Simulation summary

compound	symmetry	system	expt.	method	remark	result
rhombohedral Pd$_4$CaO$_8$	R$\bar{3}$m, No. 166	under biaxial strain of +3% in the (0001) plane, other dimensions fixed	-	MACE-MPA-0 (machine-learned potential)	-	strain energy 21.13 meV/atom; average in-plane normal stress (+ tensile, − compressive) 7.514 GPa
orthorhombic Pt$_{10}$LaCa	Pmmm, No. 47	-	-	r²SCAN	-	resistivity–mean free path product along the worst axis 15.0 ×10⁻¹⁶ Ω m²
triclinic C$_{18}$H$_{20}$N$_4$O$_8$	P$\bar{1}$, No. 2	-	-	r²SCAN+rVV10	-	ΔE$_f$ -0.2 eV/atom
orthorhombic SnTe	Pnma, No. 62	neutral Te monovacancy, Te-rich chemical potentials	-	r²SCAN+rVV10	-	ΔM$_{tot}$ 0.0 μ_B
(001)-oriented triclinic MoPrO$_4$Br surface	P$\bar{1}$, No. 2	outermost layer Br, subsurface O	-	r²SCAN	-	outward displacement of the outermost Br atoms relative to the slab centre -0.23 Å
TiAs2O6Br2	P-3	-	-	SevenNet-0+D3(BJ) (machine-learned potential)	-	bulk modulus K 47 GPa
orthorhombic Ga$_9$Ir$_2$Mg$_3$	Immm, No. 71	-	-	r²SCAN	-	resistivity–mean free path product along the worst axis 37.3 ×10⁻¹⁶ Ω m²
orthorhombic TaAgO$_3$	Pnma, No. 62	-	-	r²SCAN	-	nearest-neighbour Ta–O distance 1.99 Å; nearest-neighbour Ag–O distance 2.45 Å
tetragonal CuCs$_2$F$_6$	I4/mmm, No. 139	-	-	r²SCAN	-	energy above the convex hull 0.0 meV/atom; crystal binding energy relative to isolated atoms 3.39 eV/atom; density 4.14 g cm⁻³
tetragonal OsNdSi$_3$	I4mm, No. 107	-	-	r²SCAN	-	resistivity–mean free path product along the worst axis 21.8 ×10⁻¹⁶ Ω m²
trigonal CaSr$_2$Se$_3$	P$\bar{3}$m1, No. 164	n-type carriers	-	HSE06 + spin-orbit coupling	-	300 K Seebeck coefficient when doped to 1e+18 carriers per cubic centimeter -487 uV/K; 300 K Seebeck coefficient when doped to 1e+19 carriers per cubic centimeter -292 uV/K; 300 K Seebeck coefficient when doped to 1e+20 carriers per cubic centimeter -118 uV/K; 300 K Seebeck coefficient when doped to 1e+21 carriers per cubic centimeter -30 uV/K
Ba(NO3)Cl	Pnma	O vacancy (V_{O}), 8d site (0.07, 0.55, 0.35)	-	r²SCAN with HSE06 band edges	further charges may be stable	unpaired-electron count n$_{unp}$ at a net charge of +2 0.00; unpaired-electron count n$_{unp}$ at a net charge of +1 1; unpaired-electron count n$_{unp}$ at a net charge of 0 0.00
orthorhombic NbPuCsO$_6$	Imma, No. 74	-	-	r²SCAN	-	electron effective mass along b 2.4 m_0; electron effective mass m$_e$* along the a direction 7.6 m_0
CaZn2Ge2	P4/nmm	-	-	r²SCAN	-	unscreened intraband plasma energy 5.21 eV; lowest principal unscreened plasma frequency 1.57 eV; lowest plasmon energy 14.02 eV; solar absorptance α$_s$ (opaque) 44 %; daylight transmission at 10 nm thickness 19 %; energy width ΔE of the hyperbolic window 0.56 eV
rhombohedral Ga$_4$Co$_3$	R$\bar{3}$m, No. 166	-	-	r²SCAN	-	11 component of the elastic stiffness tensor in Voigt notation 268 GPa; 12 component of the elastic stiffness tensor in Voigt notation 101 GPa; 13 component of the elastic stiffness tensor in Voigt notation 71.4 GPa; 33 component of the elastic stiffness tensor in Voigt notation 262 GPa; 44 component of the elastic stiffness tensor in Voigt notation 62.3 GPa; 14 component of the elastic stiffness tensor in Voigt notation -10.1 GPa
rhombohedral NpPa$_3$Cs$_2$O$_{12}$	R$\bar{3}$m, No. 166	-	-	r²SCAN	-	energy separation between the two highest valence bands 0.16 eV
monoclinic RuBi$_2$LiO$_6$	P2$_1$/c, No. 14	-	-	r²SCAN	-	E(VB) − E(VB−1) in the spin channel of the valence-band maximum 0.15 eV
ICl	P21/c	-	-	r²SCAN+rVV10	-	calculated smallest direct band-gap energy E$_g$,dir 2.01 eV
orthorhombic Al$_{10}$Ag$_2$La	Fmmm, No. 69	-	-	r²SCAN	-	unscreened intraband plasma energy 6.19 eV; lowest principal unscreened plasma frequency 4.74 eV; lowest plasmon energy 14.07 eV; plasmonic figure of merit −ε′/ε″ at 633 nm 0.98; solar absorptance α$_s$ (opaque) 21 %; daylight transmission at 10 nm thickness 14 %
Ni4Rh5	I4/mmm	-	-	r²SCAN	-	real part of the dielectric function at 633 nm -20; imaginary relative permittivity (2nk) at 633 nm 31
rhombohedral Sb$_2$S$_2$Se	R$\bar{3}$m, No. 166	(0001) in-plane biaxial strain of -0.75%	Sb2S2Se (alloy, Pnma): band gap 1.42 eV (film, optical transmission)	PBE0-1/3	-	calculated energy band gap 1.9 eV
(0001)-oriented rhombohedral HoOF surface	-	outermost layer F, subsurface Ho, from the bulk band edges	-	r²SCAN	4f levels left out	conduction band minimum below the vacuum level 1.2 eV
Zn3BeS4	I-42m	interstitial S	-	r²SCAN with HSE06 band edges	-	unpaired-electron count n$_{unp}$ at a net charge of +2 0.00; unpaired-electron count n$_{unp}$ at a net charge of +1 1; unpaired-electron count n$_{unp}$ at a net charge of 0 0.00; unpaired-electron count n$_{unp}$ at a net charge of -2 0.00
monoclinic FeRb$_3$S$_3$	P2$_1$/c, No. 14	-	-	r²SCAN+rVV10	-	energy above the convex hull 0.0 meV/atom; crystal binding energy relative to isolated atoms 3.57 eV/atom; density 3.28 g cm⁻³
tetragonal ZnAuMo	P4mm, No. 99	-	-	r²SCAN+SOC	-	average volume per atom 15 A^3/atom
tetragonal Ga$_2$CuAgSe$_4$	I$\bar{4}$, No. 82	-	-	r²SCAN + spin-orbit coupling	The undoped crystal's own electrons and holes change the coefficient by 10 μV/K or more up to 10¹⁸ per cm³ at 600 K and up to 10¹⁹ at 900 K, and the second set's often at heavier doping and lower temperature too. Those values, of which some even have their sign reversed, hang on the gap, and on giving electrons and holes the same relaxation time. r2SCAN usually makes a gap too narrow. HSE06 gives these bands a gap of 1.28 eV	σ$_a$/τ (undoped, 300 K) 2.5e-05 ×10¹⁸ per Ω m s; σ$_a$/τ (undoped, 600 K) 0.018 ×10¹⁸ per Ω m s; σ$_a$/τ (undoped, 900 K) 0.21 ×10¹⁸ per Ω m s; undoped electrical conductivity over relaxation time along the c axis at 300 K 3.1e-05 ×10¹⁸ per Ω m s; undoped electrical conductivity over relaxation time along the c axis at 600 K 0.020 ×10¹⁸ per Ω m s; undoped electrical conductivity over relaxation time along the c axis at 900 K 0.23 ×10¹⁸ per Ω m s
Nb2NiB2	Cmmm	-	-	r²SCAN	-	Nb 4d projected DOS at the Fermi level (states/eV per Nb atom) 0.66; Ni 3d projected DOS at the Fermi level (states/eV per Ni atom) 0.87; B 2p projected DOS at the Fermi level (states/eV per B atom) 0.058
tetragonal In$_5$NiLa	P4/mmm, No. 123	-	-	r²SCAN	-	In 5s electron count per atom (filled states) 1.1; indium 5s band centre (filled states only, Fermi level at zero) -5.55 eV; In 5p electron count per atom (filled states) 1.9; indium 5p band centre (filled states only, Fermi level at zero) -3.07 eV
Y3ZrRh4	P4/mmm	Hf substituting for Y (14-fold site), 1 in 12	-	r²SCAN	-	DOS near E$_F$ (about ±0.4 eV) 0.588 states/eV per atom
orthorhombic Al$_2$Mg$_5$Ba	Immm, No. 71	-	-	r²SCAN	-	mean Ba Bader volume 31.4 Å³; mean Mg Bader volume 13.4 Å³; mean Al Bader volume 55.7 Å³
Li3Zn2Sn4	P63/mmc	-	-	r²SCAN	-	calculated band gap with SOC 0.00 eV
CrTiGeO6	P42nm	-	-	HSE	-	maximum magnitude of the atomic-sphere moment μ(Cr) 1.73 μ_B